DFT results

Compound  Space group  Case  Method  Result  lab value
2H-tin(IV) sulfide  -  biaxial ε∥ = -2%, (0001) plane  r²SCAN+D3(BJ)  theoretical energy gap 1.8 eV  unstrained SnS2 (berndtite, P-3m1): band gap 2.1 eV
InAlSi (indium aluminum silicide)  F-43m  -  DFT (LDA)  N(E) within ~0.2 eV of EF 0.219 states/eV per atom; avg. Fermi velocity vF 9.819 10⁵ m/s  -
Ba2ZnO3 (barium zinc oxide)  Immm  -  DFT (r2SCAN)  D_calc 6.11 g/cm³; E_compound − E_competing phases 123 meV per atom; cohesive energy Ec 4.68 eV atom⁻¹  -
Ga3Pt  Pm-3n  -  DFT-PBEsol  D_calc 10.81 g/cm³; ⟨dNN⟩ 2.568 Å; lattice parameter along the a axis 4.989 Å; average of the 14 shortest interatomic distances from the Ga site 2.899 Å  -
AlB (aluminum boride)  P63/mmc  -  r²SCAN, for the best-conducting or the mean polarisation  Epl of the lowest plasmon mode (best-conducting or average polarization) 5.43 eV  -
IrAgNiAl3 intermetallic  P4mm  -  DFT (r2SCAN)  phonon-limited basal-plane resistivity at 300 K 9.677 micro-ohm cm; phonon-induced electrical resistivity in the c direction at 300 K 9.838 micro-ohm cm; electron-phonon coupling constant λ 0.268; electron mean free path at 300 K 19.80 nm  -
LiBS2O8  P-4  -  G0W0@r²SCAN  G0W0-corrected r2SCAN minimum direct band gap 10.89 eV; r2SCAN-based G0W0 direct–fundamental gap difference 0.10 eV  -
LiBGeSe4  I-4  -  DFT-PBEsol  lowest Γ-point phonon frequency excluding acoustic modes (imaginary reported as negative) 68.77 cm⁻¹; lattice thermal conductivity (κxx + κyy + κzz)/3 at 300 K 4.689 W m⁻¹ K⁻¹; κL (⊥ c, 300 K) 4.410 W m⁻¹ K⁻¹; average lattice thermal conductivity of the isotopically pure crystal at 300 K 4.807 W m⁻¹ K⁻¹  -
Tl2CuMnCl6 (thallium copper manganese chloride)  Pbam  -  a test of r²SCAN+rVV10's magnetic order (no splitting calculated)  average altermagnetic splitting ⟨ΔE⟩ from HSE06 0.000 eV  -
SrHg2Al2  I4/mmm  -  r²SCAN, from the optical spectrum  plasma frequency of the Drude term 5.73 eV  -
rhombohedral aluminium carbide  -  biaxial ε∥ = -1.6%, (0001) plane  PET-OMat-S (machine-learned potential)  atomic volume 11 Å3/atom  unstrained Al4C3 (R-3m): volume 11.42 Å³/atom (diffraction)
zinc-blende InP  F-43m  -1% uniaxial strain along [111]  GW (G0W0@PBE)  theoretical energy gap 1.3 eV  unstrained InP (cubic, F-43m): band gap 1.34 eV (293 K)